WTiC (space group Cmmm) by PET-MAD-S 1.6 (machine-learned potential) → formation enthalpy -0.46 eV/atom
Ge in Si(001) at +2% strain under Sb at Δμ = −0.65 eV by r²SCAN → γ$_{surf}$ 0.952 J/m2, chemical potential for surface clearing -1.12 eV, distance from a phase boundary 0.44 eV, segregation energy E$_{seg}$ -0.0504 eV
gallium monosulfide (space group R$\bar{3}$m), freestanding sheet, 4-layer slab by HSE06@PBE → theoretical E$_g$ 2.56 eV [experimental value: GaS (3-layer polytype, R-3m): band gap = 2.55 eV (film, room-temperature photoluminescence)]
Hg$_2$GeF$_6$ (space group C2/m) by r²SCAN+rVV10 → theoretical density 7.22 g/cc, cohesive energy per atom 3.32 eV/atom
Li3MgF2 (space group R-3m) by r²SCAN+rVV10 → theoretical density 1.82 g/cc, decomposition energy (negative if stable) 290 meV per atom, cohesive energy per atom 3.27 eV/atom, total density of states (TDOS) at E$_F$ 0.09 per eV per atom
CsTiCuAs$_2$ (space group I$\bar{4}$m2) by PBE → net spin moment 0.00 μ_B/atom
rock-salt CsH (space group Fm-3m) by revTPSS → theoretical E$_g$ 2.84 eV [experimental value: band gap = 4.4 eV (at zero pressure)]
tungsten hemiboride (space group Cmcm) by PBEsol → electron-phonon-coupling-weighted log-average phonon energy 21.8 meV, clean-limit London penetration depth 41 nm, coherence length ξ of the defect-free superconductor 285 nm, relative width of the superconducting gap distribution on the Fermi surface 44 %, λ⟨ω²⟩ 502 meV²
double perovskite Ba$_2$ScSbO$_6$ by r²SCAN → electronic part of the relative permittivity (ε$_{el}$) 4.20
Lu4Nb3VO16 (space group C2) by r²SCAN+rVV10 → mean refractive index change per unit pressure 4.73 10⁻³ per GPa, stress-optical constant C$_{max}$ 69.3 per TPa, maximum acousto-optical figure of merit n⁶p²/(ρv³) for longitudinal sound waves 5.92 10⁻¹⁵ s³/kg, maximum Brillouin figure of merit n⁷p²/(ρv) 182.9 10⁻⁹ m² s/kg
BaCuO$_3$ (space group Pm$\bar{3}$m) by r²SCAN+rVV10 → formation enthalpy -1.53 eV/atom
NaCl-type calcium monosulfide by PBEsol (remark: without LO-TO splitting) → highest phonon wavenumber at q = 0 (without LO–TO splitting) 231 cm^-1 [experimental value: highest zone-centre phonon = 232 cm⁻¹ (infrared spectroscopy)]
BaHf$_4$S$_8$ (space group R3m) by r²SCAN → net spin moment 0.00 μ_B/atom
ruthenium diboride (space group Fddd) by PBE → volume 9.0 Å³/atom [experimental value: RuB2 (Pmmn): volume = 8.97 Å³/atom (diffraction)]
Nb$_3$Au$_5$ (space group Im$\bar{3}$m) by PBEsol → volume 17.4 Å³/atom
RhTe2 (space group Pa-3) by PBEsol with the coupling to phonons → Sommerfeld coefficient 7.67 mJ/(mol K²)